Experimental results

CuBr (P63mc, 4 atoms per cell, diffraction) by measurement -> unit-cell volume 95.07 Å³
CaUP2O8 (Pnma, 48 atoms per cell, diffraction) by measurement -> unit-cell volume 594.6 Å³
K2TeClF5 (P21/c, 36 atoms per cell, diffraction) by measurement -> unit-cell volume 718.5 Å³
CaI2 (P-3m1, Z = 1) by measurement -> unit-cell volume 121.7 Å³
C7H13NO2 (P-1, 46 atoms per cell, 293 K, diffraction) by measurement -> unit-cell volume 371.3 Å³
Li2ThAs2O8 (P21/c, 52 atoms per cell, 293 K, diffraction) by measurement -> unit-cell volume 682.2 Å³
Ta5Sb4 (Ti5Te4 type, I4/m, Z = 2) by measurement -> unit-cell volume 372.4 Å³
LiVCuO4 (Imma, Z = 4, single crystal, 1.6 K, single-crystal neutron diffraction) by measurement -> unit-cell volume 284.1 Å³